Computed values

## TiSeO4 (Pna21)
r2SCAN+rVV10 results
cell volume per atom: 12 A^3/atom

## Ru5GaGe4 (No. 123)
DFT-r2SCAN results
ε″ (interband, 0.5 eV): 34
ε″ (interband, 0.75 eV): 22
ε″ (interband, 1 eV): 13
ε″ (interband, 1.25 eV): 9.4
ε″ (interband, 1.5 eV): 9.7
ε″ (interband, 2 eV): 13

## LaAuGe (No. 187)
DFT-r2SCAN results
unscreened free-carrier plasma energy ħω_p: 2.92 eV
minimum unscreened plasma energy over polarizations: 2.60 eV
lowest plasmon energy ħω_pl: 12.20 eV
αs (opaque sample): 52 %
luminous transmittance T_lum for a 10 nm thin film: 34 %
hyperbolic window width: 0.00 eV

## Sr2OS (No. 166)
DFT (LDA) results
lowest zone-centre optic mode frequency (negative when imaginary): 109.4 cm-1

## Y2Fe2Al (P4/mbm)
DFT-r2SCAN results
magnetic moment on the yttrium atom: -0.22 μ_B
magnetic moment on the iron atom: 2.50 μ_B
magnetic moment on the aluminum atom: -0.07 μ_B

## VH2 (110)/La2SiO5 (010) interface
r2SCAN+rVV10 results
remark: this method failed a lab check: work of separation
ideal work of separation: 1.40 J/m²

## ScPd2Si2 (No. 36)
DFT-r2SCAN results
electric field gradient Vzz at Sc: 0.79 ×10²¹ V/m²
EFG asymmetry (Sc): 0.17
Sc quadrupolar coupling constant CQ (absolute value): 4.21 MHz
position of the highest-frequency peak in the scandium NQR spectrum: 0.899 MHz

## Ag2FeSbO6 (No. 14)
DFT-HSE06 results
calculated smallest direct gap: 1.67 eV
calculated energy gap including spin-orbit interaction: 1.58 eV

## Ba2MgRh (No. 160)
r2SCAN+rVV10 results
spectral reflectance R(λ) at 450 nm: 49 %
spectral reflectance R(λ) at 550 nm: 49 %
spectral reflectance R(λ) at 633 nm: 47 %
spectral reflectance R(λ) at 650 nm: 48 %

## 2H-SiGe, under 2 GPa
MS0 results
cell volume per atom: 21 A^3/atom

## MnFeSi (Pnma)
r2SCAN with spin–orbit coupling results
MCA constant: 0.76 MJ/m³
magneto-crystalline anisotropy energy E_MCA: 0.087 meV per magnetic atom
magnetic anisotropy field HK: 1.2 T
hardness parameter κ: 0.61
theoretical (BH)_max: 508 kJ/m³
spin-only saturation magnetization μ₀M_s: 1.60 T

## CuInSnTe4 (No. 82)
DFT (LDA) results
remark: doubtful: it includes the strain energy of another functional's geometry
formation energy per atom: -0.1 eV atom⁻¹

## Al5S8 (No. 216)
r2SCAN+rVV10 results
G-modulus: 29 GPa
Young's modulus: 76 GPa

## Hg2CdZnS4 (No. 121), electron carriers
HSE06 with spin–orbit coupling results
Seebeck coefficient at 600 K and a carrier concentration of 1e+18 cm⁻³: -327 uV/K
Seebeck coefficient at 600 K and a carrier concentration of 1e+19 cm⁻³: -149 uV/K
Seebeck coefficient at 600 K and a carrier concentration of 1e+20 cm⁻³: -47 uV/K

## Sr4Nb2O9 (No. 71)
r2SCAN shifted to the HSE06 gap results
refractive index n along [100] at λ = 589 nm: 2.03
refractive index along the b axis at 589 nm: 2.02
c-axis refractive index at 589 nm: 2.03

## Bi2OS2 (No. 129), strained +2.25% in shear between [001] and [100]
rVV10 results
lowest zone-centre optic mode frequency (negative when imaginary): 23.70 cm-1

## erbium chloride (No. 12)
r2SCAN+rVV10 results
remark: 4f levels left out
band gap pressure coefficient: -331 meV/GPa
calculated derivative of the band gap with respect to ln V: 4.19 eV
calculated change in the smallest direct energy gap per unit volumetric strain: 3.87 eV
bulk modulus of elasticity: 12.7 GPa

## CoSn (0001)/GeSe (100) interface
r2SCAN+rVV10 results
d_min (film–substrate): 2.28 Å
interfacial dipole: 0.563 eV

## TiGeVO6 (No. 102)
r2SCAN+U results
electron DOS mass mde: 20 m0
effective density of states in the conduction band at room temperature: 2.2e+21 cm^-3
energy difference from the first conduction band to the next with the same spin: 0.10 eV
effective mass of a hole (m*h): 7.1 m0
DOS effective mass m*_DOS (holes): 12 m0
effective density of states in the valence band at room temperature: 1e+21 cm^-3

## SrPtGe2 (No. 166)
DFT-r2SCAN results
real part of the dielectric constant at a wavelength of 633 nm: -1.2
optical dielectric constant (imaginary part, 633 nm): 13

## Y3MgN (No. 47)
DFT-r2SCAN results
N quadrupolar coupling constant CQ (absolute value): 0.653 MHz
position of the highest-frequency peak in the nitrogen NQR spectrum: 0.531 MHz

## CaAg2O4 (I41/a), interstitial Ca
DFT-HSE06 results
remark: further charges may be stable
(2+/+) level relative to the valence band maximum: 1.22 eV
(2+/+) level's depth below the conduction band minimum: 1.26 eV
(+/0) level relative to the valence band maximum: 1.67 eV
(+/0) level's depth below the conduction band minimum: 0.81 eV

## BeSnP2 (I-42d)
PBEsol+SOC results
calculated E_gap: 0.8 eV

## CdBeTe2 (No. 31)
r2SCAN+rVV10 results
remark: without LO-TO splitting
highest-frequency Γ mode without LO–TO splitting: 469 cm-1

## AgIn2AsS2 (No. 119), Zn_i center
the study of a defect (r2SCAN+rVV10, against HSE06's band edges) results
E_form (mid-gap Fermi level, growth conditions favoring the defect): 1.00 eV
interstitial E_f at EF = Eg/2 (elemental chemical potential): -0.12 eV

## MgCdTe2 (No. 115), T/K = 300
r2SCAN+rVV10 results
frequency below which phonons contribute 50% of κL: 26 cm-1
frequency below which phonons contribute 90% of κL: 62 cm-1

## AgAl3 (P63/mmc)
DFT-HSE06 results
calculated E_gap: 0.0 eV

## In3Sb (No. 194)
r2SCAN+rVV10 results
density of electronic states at εF: 0.28 per eV per atom

## Ba3MnAsF5 (P63mc)
r2SCAN+U results
incompressibility: 57 GPa

## Ti3O3N2 (No. 8), Al_Ti center, on the 2a site, fractional coordinates 0, 0, 0
r2SCAN with HSE06 band edges results
remark: further charges may be stable
ZPL (e⁻ capture at q = 0): 2.58 eV
relaxation energy for electron capture in charge state 0: 0.75 eV
average phonon energy ⟨ħω⟩ for electron trapping at a defect of charge 0: 67 meV
lower bound on the Huang–Rhys factor S for electron capture in charge state 0: 11.1
classical energy barrier to non-radiative electron capture by the defect in charge state 0: 1.12 eV
PL peak position for radiative electron capture by the 0 charge state: 1.83 eV

## Co10Ge3O16 (No. 166)
r2SCAN+U results
effective density of states in the valence band at room temperature: 2.2e+20 cm^-3
energy separation to the next valence band of the same spin: 0.03 eV
energy spacing ΔE between the α- and β-spin valence-band tops: 0.06 eV

## molybdenum(VI) oxide (No. 173), -2.4% isotropic strain within the (10-10) plane
r2SCAN+SOC results
calculated E_gap: 2.5 eV
measured: unstrained MoO3 (orthorhombic alpha-MoO3, Pnma): band gap = 3.2 eV